Calculated properties

PBEsol+DMFT run on MoP2V in P-3m1, (10-10) facet, 8.1 Å film finished: coefficient of the T-linear term in the electronic heat capacity = 11.264 mJ/(mol K²)
PBEsol+DMFT run on BrI2Ti in Ama2 finished: coefficient of the T-linear term in the electronic heat capacity = 53.08 mJ/(mol K²)
PBEsol+DMFT run on CCo6In2N in Fm-3m finished: coefficient of the T-linear term in the electronic heat capacity = 59.63 mJ/(mol K²)
PBEsol+DMFT run on ZrRhAg2 in I4/mmm finished: coefficient of the T-linear term in the electronic heat capacity = 2.432 mJ/(mol K²)
PBEsol+DMFT run on Pt4AuNi5 in P4/mmm finished: coefficient of the T-linear term in the electronic heat capacity = 69.56 mJ/(mol K²)
PBEsol+DMFT run on Fe3Pb4 in C2/m, on the lattice of Fe3Sn4 finished: coefficient of the T-linear term in the electronic heat capacity = 152.32 mJ/(mol K²)
PBEsol+DMFT run on CoCu2GaSc4 in R-3m finished: coefficient of the T-linear term in the electronic heat capacity = 10.272 mJ/(mol K²)
PBEsol+DMFT run on rock-salt niobium monocarbide (NbC) in Fm-3m, -0.8% biaxial strain in the (110) plane finished: coefficient of the T-linear term in the electronic heat capacity = 1.784 mJ/(mol K²); vs measured: NbC (Fm-3m): Sommerfeld coefficient = 3 mJ/(mol K²) (from the normal state's heat capacity, on a pressed powder)